Simulation summary

N substituting for Se paired with Ta substituting for W in 2H-tungsten diselenide in P6_3/mmc, no. 194 was studied in HSE06 hybrid DFT (remark: shallow levels aren't counted), where its max. stable charge state equals 0 e and its lowest charge at which the defect is stable equals -2 e.
triclinic Cs2SnP4O13 in P-1, no. 2 was studied in r2SCAN meta-GGA, where its electric field gradient V_zz at Sn equals 4.99 ×10²¹ V/m² and its η_Q(Sn) equals 0.39.
tetragonal Ba3Sc2O5Se in P4/mmm, no. 123 (for T = 600 K) was studied in r2SCAN meta-GGA, where its median speed of heat-carrying phonons along the lowest-κ direction equals 1.8 km/s and its median lifetime of phonons carrying heat along the worst-conducting direction equals 7.0 ps.
tetragonal BaNiZnGa2 in P4/mmm, no. 123 was studied in r2SCAN meta-GGA, where its electric field gradient V_zz at Ga equals -14.3 ×10²¹ V/m², its η_Q(Ga) equals 0.02, its magnitude of C_Q(Ga) equals 59.2 MHz and its maximum gallium nuclear quadrupole resonance (NQR) frequency equals 29.6 MHz.
Within r2SCAN meta-GGA, orthorhombic Fe6AlB2 in Immm, no. 71 is found to have a mean Bader charge on iron atoms of -0.01 e, a mean Bader charge on aluminum atoms of 1.68 e and a mean Bader charge on boron atoms of -0.80 e.
Within GGA-PBEsol, Ag2AuGa4 in C2/m is found to have a calculated band-gap energy of 0.0 eV.
TaAl3 on H-terminated diamond(110) was studied in r2SCAN with HSE06 band edges (remark: this method failed its lab check), where its n-type SBH equals 4.86 eV and its p-type SBH equals 0.44 eV.
Within GGA-PBEsol, rhombohedral Sc3In2AgSe8 in R3m, no. 160 is found to have a K_0 of 61 GPa.
Within r2SCAN+rVV10, orthorhombic BaSnS3 in Pnma, no. 62 is found to have a shear modulus G of 29.8 GPa, a modulus of elasticity in tension of 76.0 GPa, a Poisson's ratio (μ) of 0.27, a volumetric mass density of 4.79 g cm⁻³, a B of 55.6 GPa and an elastic anisotropy index Aᵁ of 0.34. When BaSnS3 (monoclinic) is measured, the density is 4.14 g/cm³ (experimental).
tetragonal Ba2Nb2O5N in P4/mmm, no. 123 was studied in GGA-PBEsol, where its K_0 equals 189 GPa.
LuNiO3 in P21/c (at 600 K) was studied in r2SCAN+U, where its median phonon mean free path for heat conduction equals 17 nm, its median group speed of heat-conducting phonon modes equals 2.7 km/s and its median lifetime of heat-carrying phonons equals 5.9 ps.
monoclinic CrAsSe4 in C2/m, no. 12 was studied in r2SCAN+rVV10, where its second-order elastic constant C11 equals 37.9 GPa, its second-order elastic constant C12 equals 33.0 GPa, its second-order elastic constant C13 equals 39.1 GPa, its second-order elastic constant C22 equals 80.5 GPa, its second-order elastic constant C23 equals 43.5 GPa and its second-order elastic constant C33 equals 89.7 GPa.
Within HSE06+D3, C22H14N2 in P21/c (at 2 GPa) is found to have a volume of 8 Å³/atom. When C22H14N2 (P21/c) at ambient pressure is measured, the volume is 9.59 Å³/atom (293 K, diffraction).
Within SOGGA11, B3Si in Imma (remark: doubtful: it includes the strain energy of another functional's geometry) is found to have a formation enthalpy of 0.0 eV/atom.
rhombohedral MnSeS in R3m, no. 160 (for T = 300 K) was studied in r2SCAN+rVV10, where its cutoff frequency for 50% of the phonon heat transport in 100 nm grains equals 86 cm⁻¹ and its cutoff frequency for 90% of the phonon heat transport in 100 nm grains equals 136 cm⁻¹.
Na2LiVBr6 in R3 was studied in r2SCAN+U+rVV10, where its calculated direct band gap equals 1.50 eV.
Within r2SCAN meta-GGA, cubic Laves phase NbCr2 (uniaxial strain ε = -1.6% along [001]) is found to have a volumetric mass density of 7.936 g cm⁻³, an average nearest-neighbor distance of 2.566 angstrom, a minimum first-shell distance around Nb of 2.832 angstrom, a maximum distance from Nb to its first-shell neighbors of 2.991 angstrom and a mean lateral strain ε_lat of 0.669 %. Experimentally, unstrained NbCr2 (C15, Fd-3m) has a density of 7.7 g/cm³ (298 K).
tetragonal MnFeZnGa in I-4m2, no. 119 was studied in r2SCAN meta-GGA, where its calculated band-gap energy equals 0.0 eV.
triclinic Sr3Ca5Mn5Ti3O24 in P1, no. 1 was studied in r2SCAN+U shifted to the HSE06 gap, where its principal refractive index at 589 nm (3° from a) equals 2.63, its refractive index n at 17° from [010] (λ = 589 nm) equals 2.68 and its n at 589 nm along the indicatrix axis 17° from the crystallographic c axis equals 2.70.
B2AsP in R3m was studied in HSE06 hybrid DFT, where its calculated band-gap energy equals 1.8 eV.
Within r2SCAN+rVV10, tetragonal MnRuSe2 in P-4m2, no. 115 is found to have a shear modulus G of 24.6 GPa, a modulus of elasticity in tension of 60.3 GPa, a Poisson's ratio (μ) of 0.23, a volumetric mass density of 6.38 g cm⁻³, a B of 31.8 GPa and an elastic anisotropy index Aᵁ of 2.1.
Within HSE06 hybrid DFT, Ti3Sn7O20 in Cmmm is found to have a calculated band-gap energy of 3.7 eV.
Within r2SCAN+rVV10 with HSE06 band edges, orthorhombic perovskite BaPbO3(001) on a tetragonal InGaAs2(100) [zincblende (110)] substrate is found to have a barrier height for holes going from BaPbO3 to InGaAs2 of -1.34 eV and a barrier height for electrons going from InGaAs2 to BaPbO3 of -1.38 eV.
CaInBi in Cmcm was studied in r2SCAN+rVV10, where its mean Bader charge on calcium atoms equals 1.40 e, its mean Bader charge on indium atoms equals -0.04 e and its mean Bader charge on bismuth atoms equals -1.36 e.
monoclinic Gd5As2O10I in C2/m, no. 12 (for T = 600 K) was studied in r2SCAN meta-GGA, where its cubic anharmonic force as a percentage of the harmonic force at classical thermal displacements equals 21, its percentage contribution of four-phonon processes to the scattering of heat-carrying phonons equals 16 and its percentage of κ_lat carried by phonon coherences equals 34.
Within r2SCAN meta-GGA, orthorhombic FeAl6 in Cmcm, no. 63 is found to have a perceptual lightness L* of 83, a CIELAB a* of 1, a colour coordinate b* of -2 and a CIELAB chroma of 2.
orthorhombic La2Zn5Pb in Cmcm, no. 63 was studied in r2SCAN meta-GGA, where its shear modulus G equals 41.7 GPa, its modulus of elasticity in tension equals 104 GPa, its Poisson's ratio (μ) equals 0.25, its volumetric mass density equals 7.68 g cm⁻³, its B equals 68.3 GPa and its elastic anisotropy index Aᵁ equals 0.24.
Ni3N in P6322 was studied in r2SCAN, from the Fermi surface, where its mean free-carrier plasma frequency ω_pl equals 3.03 eV.
tetragonal NiRhPdPt in I-4m2, no. 119 was studied in r2SCAN meta-GGA, where its μ_Ni equals 1.02 μ_B, its μ_Rh equals 1.06 μ_B, its μ_Pd equals 0.41 μ_B and its μ_Pt equals 0.51 μ_B.
Within r2SCAN with HSE06 band edges, Na on Ca's site in CaP2O6 in Cc (site 4a at 0 0.05 0) (remark: further charges may be stable) is found to have an acceptor level (-1/0) above E_v of 2.02 eV and an acceptor level (-1/0) below E_c of 5.68 eV.
Within HSE06 hybrid DFT, a neutral vacant Se site (4-fold site) in rhombohedral Mn4CrSe8 in R-3m, no. 166 (periodic cell with 26 atoms) is found to have a total spin magnetic moment of the cell of 38 μ_B and a largest atomic spin magnetic moment of 4.372 μ_B.
10H-silicon carbide in P3m1, no. 156 (uniaxial strain ε = -0.5% along [0001]) was studied in r2SCAN meta-GGA, where its softest optical mode frequency at q = 0 (negative if unstable) equals 94.27 cm⁻¹, its ⟨ε_∞⟩ equals 6.601, its static refractive index n(0) averaged over directions equals 2.569 and its Δn (n_e − n_o) equals 0.036. In the lab, unstrained SiC (3C, F-43m) shows an electronic permittivity of 6.38 (298 K). In the lab, unstrained SiC (4H, P63mc) shows a refractive index of 2.7. In the lab, unstrained SiC (6-layer polytype, P63mc) shows a size of the birefringence of 0.043 (at 589 nm, Thibault's sodium-light value).